At the HISS level, a neutral vacancy on the Sc sublattice in Hf5Sc3N8 (R-3m) (32-atom host supercell) shows an average DOS within approximately ±0.4 eV of the Fermi level of 0.160 states/eV per atom.
According to DFT-HSE06, SnInCu (P4_2/mmc) has an average DOS within approximately ±0.2 eV of the Fermi level of 0.374 states/eV per atom.
At the DFT-r2SCAN level, V4W3Rh (Pmmm) shows a bandwidth of hyperbolic dispersion of 0.00 eV and a ⟨ε2^inter⟩ (800–2500 nm) of 63.
At the DFT-r2SCAN level, Ba3P14 (P2_1/c) (evaluated at temperature T = 300 K) shows a lattice thermal conductivity κL of 0.71 W m-1 K-1, a κL (isotopically pure) of 0.71 W m-1 K-1, a lattice thermal conductivity of a polycrystal with 100 nm grains of 0.60 W m-1 K-1, a thermal diffusivity due to phonons of 0.51 mm²/s, a CV per unit volume of 1.39 MJ/(m³ K) and a heat-capacity-weighted anharmonic linewidth (% of frequency) of 2.5.
According to DFT-r2SCAN, Sr3Au8 (Immm) has a Sr 4d partial density of states at the Fermi level per eV per Sr atom of 0.33 and an Au 5d partial density of states at the Fermi level per eV per Au atom of 0.060.
According to DFT-r2SCAN, Au2S (Pn-3m) has a bulk/shear modulus ratio of 16.6, a compressional wave velocity of 2.96 km s⁻¹, a transverse speed of sound of 0.70 km s⁻¹, a mean sound speed of 0.80 km s⁻¹, a Debye temperature θD of 82 K and a minimum lattice thermal conductivity of 0.29 W m-1 K-1.
According to DFT-r2SCAN, the (001) surface of Li2SrHfO4 (I-42m) has a surface energy of 0.80 J/m².
In experiments on Ga (Cmcm) at ambient pressure, the volume is 18.68 Å³/atom (257 K, diffraction). According to DFT-PBEsol, Ga (Cmcm) (at 9 GPa) has a cell volume per atom of 16.3 A^3/atom.
At the DFT-r2SCAN level, Cu2La3S6 (I4/mmm) shows an electric field gradient Vzz at Cu of -1.59 ×10²¹ V/m², a Cu-site field-gradient asymmetry parameter of 0.00, a Cu quadrupolar coupling constant CQ (absolute value) of 8.43 MHz and a highest nuclear quadrupole resonance frequency of copper of 4.22 MHz.
At the DFT-r2SCAN level, Sn3Rh4Sr2Ge (P-4m2) shows a mean atoms-in-molecules (AIM) charge on Sr of 1.41 e, a mean atoms-in-molecules (AIM) charge on Rh of -0.90 e, a mean atoms-in-molecules (AIM) charge on Sn of 0.27 e and a mean atoms-in-molecules (AIM) charge on Ge of -0.02 e.
According to rVV10, a nanosheet of Mo4S5Se2Te (Pm) (1L nanosheet) (remark: doubtful) has a mh* (harmonic average over directions) of 0.696 mₑ.
According to r2SCAN+rVV10, ZnO2Cl2 (P-1) has an energy above the convex hull of 16 meV atom⁻¹, a cohesive energy (E_coh) of 2.87 eV atom⁻¹ and a volumetric mass density of 2.88 g/cm3.